Computed values

crystal, symmetry, method, atomic volume [Å³/atom], experiment
Zr9Mo4Pd, P63/mmc, r2SCAN, 20.7, -
Nb2MoCN2, Amm2, HSE06, 10.6, -
Na3Tl2I5, R-3m, r2SCAN+rVV10, 36.4, -
Sm2Co3Ga9, Cmcm, r2SCAN, 15.7, -
orthorhombic perovskite BaTiO3, -, AM05, 12.9, volume 12.87 Å³/atom (diffraction)
K2Pt, Fm-3m, HSE06, 37.5, -
CoOs3, P-6m2, r2SCAN, 13.4, -
K3As4OBr2Cl4F7, P1, HSE06, 25.9, -